Simulation summary

Formula, Symmetry, Case, observed, Theory, Result
C2 Hf1 Ta1, "P-3m1, trigonal", -, -, GGA-PBEsol, C13 120.5 GPa; C33 687.7 GPa; C44 123.3 GPa; VRH Poisson's ratio 0.242; aggregate compressional wave velocity VP 6.140 km s⁻¹; polycrystalline shear wave velocity 3.584 km s⁻¹
TaWGe, P3m1, -, -, GGA-PBEsol, C13 158.3 GPa; C33 280.0 GPa; C44 78.41 GPa; intraband plasma frequency ωp (isotropic average) 4.459 eV; basal-plane Drude plasma energy ħω_p 4.482 eV; Drude plasma energy ħω_p along the c axis 4.412 eV
Al1 Ge1 H1 Sr1, "P3m1, trigonal", -, -, GGA-PBEsol, C13 23.36 GPa; C33 60.50 GPa; C44 43.26 GPa; VRH Poisson's ratio 0.184; aggregate compressional wave velocity VP 5.113 km s⁻¹; polycrystalline shear wave velocity 3.183 km s⁻¹
Ge1 Ti1 W1, "I4mm, tetragonal", -, -, GGA-PBEsol, C13 123.1 GPa; C33 375.8 GPa; C44 99.64 GPa; intraband plasma frequency ωp (isotropic average) 3.345 eV; basal-plane Drude plasma energy ħω_p 3.058 eV; Drude plasma energy ħω_p along the c axis 3.855 eV
Al1 Ba1 Si1, "P-6m2, hexagonal", same cell size and shape as BaAlGe, -, r²SCAN, C13 19.48 GPa; C33 75.91 GPa; C44 36.17 GPa; intraband plasma frequency ωp (isotropic average) 3.352 eV; basal-plane Drude plasma energy ħω_p 3.771 eV; Drude plasma energy ħω_p along the c axis 2.296 eV
Ru3Cu, P-6m2, -, -, GGA-PBEsol, C13 159.4 GPa; C33 469.0 GPa; C44 98.60 GPa; intraband plasma frequency ωp (isotropic average) 6.646 eV; basal-plane Drude plasma energy ħω_p 7.253 eV; Drude plasma energy ħω_p along the c axis 5.223 eV
alpha-molybdenum diboride, -, -, -, GGA-PBEsol, C13 247.2 GPa; C33 410.3 GPa; C44 164.9 GPa; VRH Poisson's ratio 0.275; aggregate compressional wave velocity VP 8.516 km s⁻¹; polycrystalline shear wave velocity 4.747 km s⁻¹
TaSiC2, P3m1, -, -, GGA-PBEsol, C13 117.8 GPa; C33 392.4 GPa; C44 69.39 GPa; intraband plasma frequency ωp (isotropic average) 3.875 eV; basal-plane Drude plasma energy ħω_p 3.776 eV; Drude plasma energy ħω_p along the c axis 4.064 eV
wurtzite cadmium(II) selenide, "P6_3mc, hexagonal", at 4 gigapascals, "CdSe (P63mc) at ambient pressure: C13 39.3 GPa (single crystal, 298 K), C44 13.2 GPa, Poisson's ratio 0.38 (polycrystal, 295 K, from pulse-echo speeds of sound), longitudinal speed of sound 3.68 km/s (polycrystal, 295 K, ultrasonic pulse-echo), transverse speed of sound 1.54 km/s (single crystal, 300 K, piezoelectrically active shear mode); CdSe (hexagonal, P63mc) at ambient pressure: C33 83.6 GPa", GGA-PBEsol, C13 57.87 GPa; C33 98.92 GPa; C44 10.22 GPa; VRH Poisson's ratio 0.422; aggregate compressional wave velocity VP 3.780 km s⁻¹; polycrystalline shear wave velocity 1.386 km s⁻¹
Al2 Co1 Ru1, "P4/mmm, tetragonal", -, -, GGA-PBEsol, C13 144.3 GPa; C33 342.4 GPa; C44 134.2 GPa; VRH Poisson's ratio 0.258; aggregate compressional wave velocity VP 7.060 km s⁻¹; polycrystalline shear wave velocity 4.031 km s⁻¹
D022 NbPd3, "I4/mmm, tetragonal", -, -, GGA-PBEsol, C13 178.2 GPa; C33 329.9 GPa; C44 124.5 GPa; VRH Poisson's ratio 0.316; aggregate compressional wave velocity VP 5.588 km s⁻¹; polycrystalline shear wave velocity 2.899 km s⁻¹
Hg2 La1, "P6/mmm, hexagonal", -, -, GGA-PBEsol, C13 44.46 GPa; C33 56.71 GPa; C44 24.57 GPa; VRH Poisson's ratio 0.299; aggregate compressional wave velocity VP 2.906 km s⁻¹; polycrystalline shear wave velocity 1.557 km s⁻¹
Al1 Cu2 Pt1, "I-4m2, tetragonal", -, -, GGA-PBEsol, C13 169.4 GPa; C33 234.2 GPa; C44 79.21 GPa; intraband plasma frequency ωp (isotropic average) 6.892 eV; basal-plane Drude plasma energy ħω_p 6.052 eV; Drude plasma energy ħω_p along the c axis 8.322 eV
CaCS3, R-3c, -, -, GGA-PBEsol, C13 33.25 GPa; C33 36.03 GPa; C44 15.74 GPa; VRH Poisson's ratio 0.362; aggregate compressional wave velocity VP 4.976 km s⁻¹; polycrystalline shear wave velocity 2.315 km s⁻¹
ordered In0.25Al0.75Sb0.5As0.5, "P-4m2, tetragonal", -, -, GGA-PBEsol, C13 44.42 GPa; C33 84.38 GPa; C44 38.89 GPa; VRH Poisson's ratio 0.278; Vickers hardness (empirical model) 4.579 GPa; aggregate compressional wave velocity VP 4.696 km s⁻¹
C1 N1 Ti1 V1, "P3m1, trigonal", -, -, r²SCAN, C13 134.2 GPa; C33 652.0 GPa; C44 90.99 GPa; intraband plasma frequency ωp (isotropic average) 3.017 eV; basal-plane Drude plasma energy ħω_p 2.534 eV; Drude plasma energy ħω_p along the c axis 3.803 eV
Al3 As2 P1, "I-4m2, tetragonal", -, -, GGA-PBEsol, C13 58.21 GPa; C33 113.4 GPa; C44 53.70 GPa; VRH Poisson's ratio 0.272; Vickers hardness (empirical model) 6.260 GPa; aggregate compressional wave velocity VP 6.347 km s⁻¹
In1 K1 Se2, "I4/mcm, tetragonal", -, -, GGA-PBEsol, C13 8.62 GPa; C33 75.71 GPa; C44 10.13 GPa; VRH Poisson's ratio 0.254; aggregate compressional wave velocity VP 2.983 km s⁻¹; polycrystalline shear wave velocity 1.714 km s⁻¹
Cu2 Li1, "P6/mmm, hexagonal", -, -, r²SCAN, C13 26.70 GPa; C33 205.9 GPa; C44 4.85 GPa; intraband plasma frequency ωp (isotropic average) 7.905 eV; basal-plane Drude plasma energy ħω_p 7.476 eV; Drude plasma energy ħω_p along the c axis 8.699 eV
Ta1 W2, "I4/mmm, tetragonal", -, -, GGA-PBEsol, C13 192.2 GPa; C33 456.5 GPa; C44 122.9 GPa; VRH Poisson's ratio 0.303; aggregate compressional wave velocity VP 4.949 km s⁻¹; polycrystalline shear wave velocity 2.631 km s⁻¹
TaIrNiAl, P4mm, -, -, GGA-PBEsol, C13 174.8 GPa; C33 337.0 GPa; C44 143.1 GPa; intraband plasma frequency ωp (isotropic average) 5.338 eV; basal-plane Drude plasma energy ħω_p 5.620 eV; ρ × λ (directional average) 9.426 10⁻¹⁶ Ω m²
Ru2Ir, P-3m1, -, -, GGA-PBEsol, C13 161.2 GPa; C33 747.6 GPa; C44 212.3 GPa; intraband plasma frequency ωp (isotropic average) 9.298 eV; basal-plane Drude plasma energy ħω_p 9.903 eV; Drude plasma energy ħω_p along the c axis 7.952 eV
Mo1 Ru1 Ti2, "P4/mmm, tetragonal", -, -, GGA-PBEsol, C13 134.3 GPa; C33 342.7 GPa; C44 75.21 GPa; intraband plasma frequency ωp (isotropic average) 6.749 eV; basal-plane Drude plasma energy ħω_p 6.932 eV; Drude plasma energy ħω_p along the c axis 6.367 eV
HgZn3S3Se, P3m1, -, -, GGA-PBEsol, C13 45.38 GPa; C33 133.4 GPa; C44 22.16 GPa; VRH Poisson's ratio 0.332; aggregate compressional wave velocity VP 4.319 km s⁻¹; polycrystalline shear wave velocity 2.168 km s⁻¹